{"formula": "AgZn2AlTe4", "sg": "I-42m, #121", "xc": "r2SCAN", "refractive index n⊥ for polarisation normal to c": 2.798, "refractive index nc (E ∥ c)": 2.792}
{"formula": "TiCu2Au2", "sg": "C2/m, #12", "xc": "r2SCAN", "reflectivity at 450 nm [%]": 51, "reflectivity at 550 nm [%]": 52, "reflectivity at 633 nm [%]": 53, "reflectivity at 650 nm [%]": 53}
{"formula": "Lu4Hf3O12", "sg": "P-1", "xc": "r2SCAN", "mean Lu Bader volume [Å3]": 11.7, "mean Hf Bader volume [Å3]": 10.2, "mean O Bader volume [Å3]": 13.5}
{"formula": "(100) Ag8Ge surface", "sg": "I4/mmm, #139", "case": "thickness t = 17.2 Å", "xc": "HSE06", "density of states N(E) averaged over approximately EF ± 0.2 eV [states/eV per atom]": 0.258}
{"formula": "Zr3Fe", "sg": "I-42m, #121", "xc": "PBEsol", "volume [Å^3/atom]": 18.8, "measured": "Zr3Fe (Cmcm): volume = 20.09 Å³/atom (diffraction)"}
{"formula": "NiV2Te2O10", "sg": "P-1, #2", "xc": "r2SCAN", "rigidity modulus [GPa]": 55, "modulus of elasticity in tension [GPa]": 130}
{"formula": "Mg4B6O12Se", "sg": "I-43m, #217", "xc": "r2SCAN", "ΔHf [eV per atom]": -2.65}
{"formula": "LaNi5Zn7", "sg": "Imm2", "xc": "r2SCAN", "C44 [GPa]": 20.1, "C55 [GPa]": 30.2, "C66 [GPa]": 46.7}
{"formula": "CaZn3Fe8O16", "sg": "C2, #5", "xc": "HSE06", "calculated smallest direct gap [eV]": 3.13, "crystal density [g/cm³]": 5.07, "formation energy ΔEcp relative to the most competing phases [meV per atom]": 24}
{"formula": "Sr2AgRhO5", "sg": "Cmcm", "xc": "r2SCAN", "volume [Å^3/atom]": 13.1}
{"formula": "(20-23) SmZnTl surface", "sg": "P6_3/mmc, #194", "case": "top layer half a plane of Sm, then Zn", "xc": "r2SCAN", "WF [eV]": 3.47}
{"formula": "BaP10", "sg": "Cmc21", "case": "holes", "xc": "HSE06 + spin-orbit coupling", "absolute Seebeck coefficient S(T = 300 K) at doping level N = 1e+18 cm⁻³ [uV/K]": 573, "absolute Seebeck coefficient S(T = 300 K) at doping level N = 1e+19 cm⁻³ [uV/K]": 377, "absolute Seebeck coefficient S(T = 300 K) at doping level N = 1e+20 cm⁻³ [uV/K]": 194, "absolute Seebeck coefficient S(T = 300 K) at doping level N = 1e+21 cm⁻³ [uV/K]": 46}
{"formula": "Co(VO)2(PO4)2", "sg": "P2_1/c, #14", "xc": "r²SCAN+U", "hole effective mass along [010] [m₀]": 6.0}
{"formula": "glassy hafnium-silicon-oxygen (16.7 at.% Hf, 16.7 at.% Si and 66.7 at.% O)", "case": "Si-site Sn, site-averaged, EF at VBM, referenced to α-Sn (grey) and elemental Si", "xc": "r2SCAN", "remark": "the same calculation in HSE06 failed its lab check; a learned potential made the glass", "formation energy in charge state +1 [eV]": 4.89, "formation energy in charge state 0 [eV]": 4.79, "formation energy in charge state -1 [eV]": 8.00, "formation energy in charge state -2 [eV]": 10.54}
{"formula": "Bi3ScS6", "sg": "R-3", "xc": "r²SCAN+rVV10", "1D u_rms(Bi) at 298 K [Å]": 0.121, "1D u_rms(Sc) at 298 K [Å]": 0.109, "1D u_rms(S) at 298 K [Å]": 0.120}
{"formula": "V2O3(SeO3)2", "sg": "P21/c", "case": "C on O's site, site 4e at 0.06 0.54 0.84", "xc": "r²SCAN+rVV10 with HSE06 band edges", "remark": "further charges may be stable", "zero-phonon transition energy for hole capture by the q = +1 defect [eV]": 2.20, "reorganization energy for hole capture by the q = +1 defect [eV]": 0.66, "mean phonon energy ħω for hole capture at q = +1 [meV]": 84, "lower bound on the HR factor for hole capture at charge +1": 7.9, "classical NMP hole-capture barrier (initial charge state +1) [eV]": 0.89, "vertical emission energy for radiative hole capture by the +1 state [eV]": 1.54}
{"formula": "TlGaSiF6", "sg": "P3m1, #156", "xc": "r²SCAN shifted to the HSE06 gap", "refractive index in the long-wavelength limit": 1.66, "ion-clamped dielectric constant": 2.77, "RI at 589 nm": 1.69, "optical anisotropy Δn in the long-wavelength limit": 0.016, "optical anisotropy Δn (589 nm)": 0.016, "Abbe coefficient": 33}
{"formula": "Fe2Ni8Cu", "sg": "C2/m", "xc": "r2SCAN", "number of electrons in occupied 3d states per Fe atom": 6.6, "band center ε_3d − EF of occupied Fe states [eV]": -3.50, "number of electrons in occupied 3d states per Ni atom": 8.8, "band center ε_3d − EF of occupied Ni states [eV]": -2.24, "number of electrons in occupied 3d states per Cu atom": 9.7, "band center ε_3d − EF of occupied Cu states [eV]": -3.35}
{"formula": "BiCoO(AsO4)", "sg": "P-1, #2", "xc": "HSE06", "calculated band gap Eg [eV]": 4.02}
{"formula": "LaBiOSe2", "sg": "P4/nmm, #129", "case": "vacant Se site, Wyckoff site 2c, atomic coordinates 0.25, 0.25, 0.81", "xc": "r²SCAN+rVV10 with HSE06 band edges", "remark": "further charges may be stable; By its imaginary polar vibration the perfect crystal would distort at 0 K, and these numbers are for the undistorted form", "trap level Et − Ev (2+/1+) [eV]": 1.01, "trap depth Ec − Et (2+/1+) [eV]": 0.00, "trap level Et − Ev (1+/0) [eV]": 1.01, "donor ionization energy (1+/0) [eV]": 0.00}
{"formula": "SrAg2Ge2", "sg": "I4/mmm, #139", "xc": "r2SCAN", "position of the reflectivity dip [nm]": 630, "reflectance R(λ_dip) [%]": 33}
{"formula": "NiTa2O6", "sg": "P42/mnm", "xc": "derived from displacements and Berry phases for the dielectric response (r²SCAN+U)", "mean polar phonon frequency [1/cm]": 256}
{"formula": "MgMnRu4Ga2", "sg": "P4/mmm", "case": "P4/mmm order with 100% unlike pairs", "xc": "OFR2", "magnetization M [Bohr magnetons per atom]": 0.24}
{"formula": "Ca2NiAsO6", "sg": "P2_1/m, #11", "xc": "HSE06", "calculated smallest direct gap [eV]": 1.21}
{"formula": "RbFeInCl6", "sg": "C2, #5", "xc": "r²SCAN+U+rVV10", "convex hull distance ΔE_hull [meV per atom]": 15, "crystal density [g/cm³]": 2.96}
{"formula": "Zn4TeSe3", "sg": "R3m", "xc": "r²SCAN+rVV10 and r²SCAN", "Fröhlich coupling constant α for electrons": 0.331, "e⁻ polaron binding energy [meV]": 9.8, "polaron-renormalized electron effective mass [m₀]": 0.13, "Fröhlich electron-phonon coupling parameter for holes": 0.796, "hole polaron stabilization energy [meV]": 24}
{"formula": "Li2CrF6", "sg": "P2_1/c, #14", "xc": "r²SCAN+U", "electron effective mass for density of states calculations [m₀]": 14, "effective DOS Nc (T = 300 K) [cm⁻³]": 1.4e+21, "separation between the lowest conduction band and the next one of the same spin [eV]": 0.00, "absolute energy difference between the majority- and minority-spin conduction band edges [eV]": 1.52, "hole mass [m₀]": 16, "m*_DOS,h [m₀]": 11}
{"formula": "Z phase (CrTaN)", "case": "double counting: following, bands: pbesol, kelvin: 600", "xc": "PBEsol+DMFT at 600 K, paramagnetic", "paramagnetic DMFT band gap [eV]": 0.0, "m*/m_DFT from DMFT": 1.17, "Sommerfeld coefficient γ per formula unit from DMFT [mJ/(mol K²)]": 2.6, "long-time local moment from DMFT [Bohr magnetons]": 0.00, "instantaneous local moment (DFT+DMFT) [Bohr magnetons]": 1.87}
{"formula": "BI3", "sg": "P6_3/m, #176", "xc": "r²SCAN+rVV10", "volume [Å^3/atom]": 38.0, "measured": "volume = 38.48 Å³/atom (diffraction)"}
{"formula": "K2CuAuBr6", "sg": "I4/mmm, #139", "xc": "PET-MAD-S 1.6 (machine-learned potential)", "volume [Å^3/atom]": 30.6}
{"formula": "SnSi5C6", "sg": "P3m1, #156", "case": "-0.8% equibiaxial strain in (0001)", "xc": "PBEsol", "volume [Å^3/atom]": 11.1}
{"formula": "Tl(10-10) (P6_3/mmc)/Al6Ge5(10-11) (R-3c) junction", "xc": "r²SCAN+rVV10", "minimum atom–atom distance between film and substrate [Å]": 2.87, "interface dipole Δ [eV]": -0.654}